Crystal	Space group	System	Theory	Remark	Result	measured
Sr2Mn3O8	C2/m	-	GW (G0W0 from r2SCAN)	-	calculated direct band gap 3.16 eV; calculated SOC-corrected band gap 3.10 eV; QP weight at the VBM 0.70; Z_CBM 0.70	-
(105) SnBiLiTe3 surface	Imm2, #44	-	r2SCAN+rVV10	-	surface energy per unit area 0.36 J/m^2	-
Au2CuMg3	Cmmm, #65	-	r2SCAN	-	plasma frequency 7.90 eV; Fermi velocity v_F (rms) 12.2 ×10⁵ m/s; ρλ 9.93 ×10⁻¹⁶ Ω m²; ω_p,min 7.72 eV; maximum Drude plasma frequency 8.04 eV; resistivity–mean free path product along the best axis 9.67 ×10⁻¹⁶ Ω m²	-
3C-SiC	F-43m	-	HSE06	-	volume 10.3 A^3/atom	volume 10.35 Å³/atom (diffraction)
SnS2	Fd-3m, #227	Nb on the Sn site, at the defect's most favorable μ limit	r2SCAN with HSE06 band edges	further charges may be stable	defect formation energy ΔH_D,q (q = +1, E_F = E_V) -0.34 eV; defect formation energy ΔH_D,q (q = 0, E_F = E_V) 1.01 eV; defect formation energy ΔH_D,q (q = -1, E_F = E_V) 2.69 eV; defect formation energy ΔH_D,q (q = -2, E_F = E_V) 5.03 eV; defect formation energy ΔH_D,q (q = -3, E_F = E_V) 7.59 eV	-
In4AsP3	Pm-3m, #221	-	GFN1-xTB (tight binding)	-	volume 19.8 A^3/atom	-
Y5Pd4In	P4/mmm	-	r2SCAN	-	Bader partial charge averaged over Y sites 1.62 e; Bader partial charge averaged over Pd sites -1.69 e; Bader partial charge averaged over In sites -1.33 e	-
Rb2MgHg2Se4	C2/m	-	r2SCAN+rVV10	-	E_hull 52 meV atom⁻¹; atomisation energy per atom 2.67 eV atom⁻¹; crystallographic density D_x 5.90 g cm⁻³; formation energy E_f calculated with spin–orbit coupling (SOC) -0.928 eV atom⁻¹	-